Simulation summary

When BeMgCdSSe2 (Pmn21) ((2,2) superlattice) is calculated with DFT-HSE06, the cell volume per atom is 22.5 A^3/atom. When YIr3B (Pm-3m) is calculated with DFT-r2SCAN, the cell volume per atom is 14.8 A^3/atom. We ran DFT-r2SCAN on Sc2(CN2)3 (R-3c) and found that its cell volume per atom is 13.5 A^3/atom. When Ag6TeS2 (C2/m) is calculated with r²SCAN+rVV10, the cell volume per atom is 24.2 A^3/atom. When ordered In0.5Ga0.5P0.5Sb0.5 (R3m) (-1.5% [11-20] uniaxial strain) is calculated with DFT-r2SCAN, the cell volume per atom is 27.2 A^3/atom. When Zr5Te4 (I4/m) is calculated with DFT-r2SCAN, the cell volume per atom is 25.4 A^3/atom. Experiment gives it a volume of 24.74 Å³/atom (293 K, diffraction). We ran DFT-r2SCAN on RbHf2Sb3O12 (R-3c) and found that its cell volume per atom is 18.4 A^3/atom. We ran HISS on Ba2Pd4Sn3Bi (P-4m2) and found that its cell volume per atom is 25.0 A^3/atom. We ran r²SCAN+rVV10 on ZnCrTiSe3S (P4/nmm) and found that its cell volume per atom is 19.8 A^3/atom. We ran DFT-r2SCAN on ordered Hf2Ga0.5Al0.5N (P-6m2) and found that its cell volume per atom is 15.5 A^3/atom. When Ga4In3P5As2 (R3m) (biaxial ε∥ = +1.5%, (0001) plane) is calculated with DFT-PBEsol, the cell volume per atom is 23.6 A^3/atom. We ran DFT-r2SCAN on CaAlGeF (P4/nmm) and found that its cell volume per atom is 17.9 A^3/atom. We ran DFT (LDA) on C2H12B2N2 (P21/c) (pressurized to 2 GPa) and found that its cell volume per atom is 6.0 A^3/atom. In experiments on C2H12B2N2 (P21/c) at ambient pressure, the volume is 7.55 Å³/atom (100 K, diffraction). We ran vdW-DF-cx on TaCo3 (P63/mmc) and found that its cell volume per atom is 11.7 A^3/atom. As measured, TaCo3 (Pm-3m) has a volume of 12.36 Å³/atom (diffraction). We ran DFT-r2SCAN on Pd2Si (I4/mmm) and found that its cell volume per atom is 15.3 A^3/atom. Experiment gives Pd2Si (P-62m) a volume of 13.94 Å³/atom (diffraction). We ran r²SCAN+D3(BJ) on ordered ZrSe1.75S0.25 (Cm) and found that its cell volume per atom is 25.6 A^3/atom. We ran rigid-ion Morse (force field) on cubic SnO2 (Pa-3) (+1% [111] uniaxial strain) and found that its cell volume per atom is 11.2 A^3/atom. In experiments on unstrained SnO2 (P42/mnm), the volume is 11.92 Å³/atom (diffraction). We ran r²SCAN+rVV10 on Ba3P2O2Te6 (P-3m1) and found that its cell volume per atom is 33.9 A^3/atom. We ran r²SCAN+rVV10 on La (I4/mmm) and found that its cell volume per atom is 36.3 A^3/atom. Measurements on La (Fm-3m) find a volume of 37.30 Å³/atom (diffraction). When AgCdAsS4 (I-4) is calculated with DFT (LDA), the cell volume per atom is 23.1 A^3/atom. When Ir2PtAl3 (P4/mmm) is calculated with SevenNet-l3i5 (machine-learned potential), the cell volume per atom is 14.2 A^3/atom. When cubic HfO2 (Fm-3m) is calculated with DFT-r2SCAN, the cell volume per atom is 10.8 A^3/atom. When HfO2 (Fm-3m) is measured, the volume is 11.15 Å³/atom (diffraction). We ran DFT-r2SCAN on La2Pd2Zn (P4/mbm) and found that its cell volume per atom is 23.7 A^3/atom. When NbSnTe4 (C2/m) is calculated with r²SCAN+D3(BJ), the cell volume per atom is 30.0 A^3/atom.